First-principles data

[r2SCAN] anatase (TiO2), N–H defect pair (N(O)–H(i)) (remark: the host may rearrange around N_O–H_i(+8); N_O–H_i(+8) may not be converged; the host may rearrange around N_O(+7); N_O(+7) may not be converged): binding energy (positive if they attract) (N_O(+7) + H_i(+1) → N_O–H_i(+8)) = -0.19 eV
[r2SCAN+D3(BJ)] HgPtCl6 (C2/m): lowest optical phonon at the zone centre (negative if imaginary) = 47.58 cm⁻¹
[r2SCAN] MnGa (I41/amd), (112) surface: surface energy = 1.1 J/m2
[r2SCAN with HSE06 band edges] monoclinic SrMoO4 (P21/c), F substituting for O, 4e (0.34, 0.6, 0.01), under optimal growth conditions for forming this defect (remark: further charges may be stable): formation energy with Fermi level at valence band top (charge +1) = -2.53 eV, formation energy with Fermi level at valence band top (charge 0) = 1.64 eV
[PET-OMAD-S (machine-learned potential)] cubic Cu7Si (Fm-3m), [110] axis strained uniaxially by +1%: lowest optical phonon at the zone centre (negative if imaginary) = 85.09 cm⁻¹
[r2SCAN] rhombohedral ScAm(BO3)2 (R-3): net moment = 0.6 μB/atom
[r2SCAN] orthorhombic ordered Mg0.75Hg0.25S (Pmn21): mean longitudinal polar phonon = 36 meV
[r2SCAN] tetragonal V4MnRu5 (P4/mmm): colour CIELAB (L*) = 83, colour CIELAB (a*) = -2, colour CIELAB (b*) = -1, colour CIELAB (C*) = 2
[r2SCAN] MgO, N substituting for O (remark: N_O(+4) may not be converged): transition level above valence band (+4/+3) = -0.62 eV
[r2SCAN] tetragonal YScPa2O8 (P-42m): net moment = 0.0 μB/atom
[rev-vdW-DF2] GdIr2 (Fd-3m): energy of formation = -0.8 eV/atom; vs observed: formation enthalpy -210 kJ/mol (powder, direct synthesis calorimetry)
[HSE06] beta-Ga2O3 (C2/m), Ga vacancy (remark: v_Ga can rearrange into a lower defect): metastable transition level above valence band (0/-1) = 1.39 eV, metastable transition level below conduction band (0/-1) = 2.80 eV
[r2SCAN] tetragonal CePm2PN5 (I4/mcm): energy of formation = -1.5 eV/atom
[r2SCAN+rVV10] monoclinic GaIrS3 (P21/m): bulk modulus = 46 GPa
[r2SCAN] YCo4Ga (Cmmm): volume = 14 Å³/atom
[r2SCAN+rVV10] rhombohedral C18H48Ge4Si (R3): field gradient Vzz (Si) = 2.96 ×10²¹ V/m², field gradient's asymmetry (Si) = 0.00
[r2SCAN] tetragonal La4Ir2Ge (I-42d): states at the Fermi level per eV per atom of its element (La 5d) = 0.89, states at the Fermi level per eV per atom of its element (La 4f) = 0.086, states at the Fermi level per eV per atom of its element (Ir 5d) = 0.22, states at the Fermi level per eV per atom of its element (Ge 4s) = 0.025, states at the Fermi level per eV per atom of its element (Ge 4p) = 0.45
[r2SCAN] Na2RhO3 (C2/m): volume = 11 Å³/atom
[r2SCAN] orthorhombic Ni3VTe2Se2 (Cmm2), (001) surface plane, top layer Ni, then 2 Te and, on the other side, top layer 2 Se, then 2 Ni: mean surface energy = 0.59 J/m², mean tensile surface stress averaged over directions = -0.2 N/m
[r2SCAN] Nb2Pt9Ga (P4/mmm): interband ε2 (0.5 eV) = 37, interband ε2 (0.75 eV) = 31, interband ε2 (1 eV) = 46, interband ε2 (1.25 eV) = 38, interband ε2 (1.5 eV) = 32, interband ε2 (2 eV) = 31
[r2SCAN+rVV10 with HSE06 band edges] K3Au3Sb2 (R-3m), K vacancy, site 6c at 0 0 0.42: transition level above valence band (0/-1) = 0.02 eV, transition level below conduction band (0/-1) = 1.37 eV
[r2SCAN+SOC] monoclinic Sr2BiScO6 (P21/c), n-type conduction: highest power factor over relaxation time (300 K) = 9.3 ×10¹⁰ W/(m K² s), highest power factor over relaxation time (600 K) = 27 ×10¹⁰ W/(m K² s), highest power factor over relaxation time (900 K) = 45 ×10¹⁰ W/(m K² s)
[r2SCAN+rVV10] tetragonal MgCdZn2Te4 (I-4): density = 5.22 g/cm³, energy above competing phases = 10 meV/atom, cohesive energy = 2.71 eV/atom
[r2SCAN] fcc Pr: shear modulus = 14.7 GPa, Young's modulus = 38.3 GPa, Poisson ratio = 0.30, density = 6.38 g/cm³, hydrostatic bulk modulus = 31.9 GPa, universal anisotropy index = 1.4; vs observed: density 6.805 g/cm³ (β, fcc, calculated from cell dimensions); Pr (4-layer polytype, P63/mmc): shear modulus 14.8 GPa (single crystal, Hill average of measured single-crystal constants); Pr (P63/mmc): bulk modulus 30.6 GPa; Pr (α, dhcp, P63/mmc): Poisson's ratio 0.281; Pr (α-La type, P63/mmc): Young's modulus 37.3 GPa (298 K)
[r2SCAN] CaHfIr2Al (I-4m2): elastic constant (C11) = 158 GPa, elastic constant (C12) = 107 GPa, elastic constant (C13) = 109 GPa, elastic constant (C33) = 226 GPa, elastic constant (C44) = 29.6 GPa, elastic constant (C66) = 67.4 GPa
[r2SCAN+U] triclinic MgMn2Sb4O12 (P1): bulk modulus = 100 GPa
[r2SCAN] Cs2Cd3F8 (C2/m): volume = 21 Å³/atom
[vdW-DF2] monoclinic CrCl3: energy of formation = -1.4 eV/atom; vs observed: formation enthalpy -570.3 kJ/mol (monoclinic, 298 K)
[BLYP] monoclinic Cs2AcLaSeS3 (Pm): volume = 37 Å³/atom
[SG4] tetragonal BaMgRh2N2 (P4/mmm): density of states within about 0.2 eV of the Fermi level = 0.401 states/eV per atom
[r2SCAN] B2 YPd: permittivity at 633 nm (ε1) = -6.8, permittivity at 633 nm (ε2) = 9.4
[r2SCAN+U+rVV10] monoclinic KCaMnCl5 (C2/c): net moment = 0.6 μB/atom